Simulation summary

We ran SevenNet-0+D3(BJ) (machine-learned potential) on Ga4SnSiO10 (space group Amm2) and found that its Voigt–Reuss–Hill shear modulus is 64.93 GPa and its Hill Young's modulus E_H is 174.1 GPa.
When ε-TiH2 (space group I4/mmm) (+2.25% shear strain between [001] and [110]) is calculated with PET-OMAD-S (machine-learned potential) (remark: without LO-TO splitting), the highest optical phonon frequency at Γ is 1341 1/cm.
When CuPt-ordered InAlP2 is calculated with PBEsol, the cell length a is 4.009 Å, the c is 19.66 Å, the D_calc is 3.709 g cm⁻³ and the mean NN distance is 2.407 Å.
When AcOF (space group R-3m) is calculated with an optimally tuned hybrid (PBE-based), the tuned amount of Fock exchange in the short range is 25.8 % and the position variance ⟨r²⟩ − ⟨r⟩² of the tuning Wannier function is 2.92 Å².
We ran r2SCAN+rVV10 on monoclinic Pb2SnIF5 (space group Cm) and found that its atomic volume is 19 Å³ per atom.
We ran PBE on AgAlSi2O6 (space group C2/c) and found that its D_calc is 4.40 g cm⁻³, its signed distance to the hull of all other phases (positive above) is 87 meV/atom and its cohesion energy is 5.74 eV per atom.
We ran r2SCAN on Mn5Si3-type Zr5Si3 (space group P6_3/mcm) and found that its D_calc is 5.82 g cm⁻³, its signed distance to the hull of all other phases (positive above) is 22 meV/atom, its cohesion energy is 6.17 eV per atom and its DOS at E_F is 0.37 per eV per atom. Experiment gives Zr5Si3 (P63/mcm) a density of 5.99 g/cm³.
When Ti (space group P6/mmm) (-1% biaxial strain in the (0001) plane) is calculated with PBEsol, the lowest optical-branch frequency at the BZ center (negative for an imaginary mode) is 132.6 1/cm, the basal-plane resistivity due to electron-phonon scattering at 300 K is 43.54 μΩ·cm, the phonon-limited resistivity along the c axis at 300 K is 45.04 μΩ·cm, the electron-phonon mass enhancement parameter λ is 0.480 and the electronic mean free path ℓ at 300 K is 3.244 nm. Experiment gives unstrained Ti (P63/mmc) a resistivity of 45.35 μΩ cm (single crystal, in the basal plane, 273 K), a resistivity of 48 μΩ cm (single crystal, along c, 273 K) and an electron–phonon coupling constant of 0.38 (by McMillan's formula, from Tc and Debye temperature, mu* = 0.13).
When defect chalcopyrite HgIn2Te4 is calculated with PBEsol, the calculated lowest direct bandgap is 0.472 eV. Measurements on it find a band gap of 0.86 eV.
When monoclinic LuSbO4 (space group P2/c) is calculated with HSE06, the calculated lowest direct bandgap is 4.44 eV.
When the (111) surface of ZrAu2Hg (space group Fm-3m) is calculated with r2SCAN, the workfunction is 4.7 eV.
We ran MS2 on Al2BP3 (space group P3m1) (-0.8% biaxial strain in the (0001) plane) and found that its calculated lowest direct bandgap is 1.933 eV.
We ran r2SCAN on LaY3 (space group Pm-3m) (no spin) and found that its D_calc is 4.90 g cm⁻³, its cohesion energy is 3.99 eV per atom and its DOS at E_F is 1.94 per eV per atom.
We ran PBE on rhombohedral NaBeB6 (space group R-3m) and found that its atomic volume is 9 Å³ per atom.
When WNbS2Se2 (space group P3m1) (+3% biaxial strain in the (0001) plane) is calculated with optB88-vdW, the calculated band-gap energy is 0.0 eV.
When NaBiS2 (space group R-3m) is calculated with HSE06@PBE, the calculated band-gap energy is 2.1 eV. Experimentally, NaBiS2 (alloy, Fm-3m) has a band gap of 1.4 eV (nanostructure, optical absorption).